First-principles data

- P3O6F3 (space group R3m): HSE06 calculated E_g^dir 7.80 eV
- trirutile-type nickel tantalate: r²SCAN0 calculated E_g^dir 5.66 eV
- La3Al2RhO9 (space group P-3m1): HSE06 calculated E_g^dir 3.98 eV, calculated E_g^SOC 3.49 eV
- VO(SO4) (space group P-1): HSE06 calculated E_g^dir 1.70 eV
- scheelite-type yttrium orthovanadate: HSE06 calculated E_g^dir 4.40 eV, calculated E_g^SOC 4.39 eV [experiment: YVO4 (I41/amd): band gap = 3.8 eV; YVO4 (zircon, I41/amd): band gap = 3.8 eV (single crystal, optical absorption and reflectance)]
- Na2O6SiU (space group P4_2/m): HSE06 calculated E_g^dir 4.23 eV
- Na3Sc3Se8Zr (space group R-3m): HSE06 calculated E_g^dir 1.84 eV, calculated E_g^SOC 1.67 eV, calculated smallest same-k valence-to-conduction gap with SOC 1.67 eV
- FeScO3 (space group P63cm): r²SCAN+U calculated E_g^dir 1.99 eV